DFT results

| formula | symmetry | experimental value | method | remark | result |
|---|---|---|---|---|---|
| Cs₂Au | I4/mmm, No. 139 | - | r²SCAN | - | r2SCAN resistivity of a square wire of width 8 nm at 300 K 80.6 μΩ cm |
| delafossite ScCuO₂ | R-3m, No. 166 | volume = 12.75 Å³/atom (diffraction) | PBE+U | - | average volume per atom 13.1 Å3/atom |
| cobalt pyrophosphate | C2/m, No. 12 | - | r2SCAN+U | - | maximum local magnetic moment 2.63 Bohr magnetons; magnetization 0.00 T; energy gain of the FM state over the most stable alternative spin configuration -3 meV per magnetic atom |
| BiScTe₃ | C2/m, No. 12 | - | r2SCAN+rVV10 | without LO-TO splitting | highest-frequency Γ mode without LO–TO splitting 225 cm⁻¹ |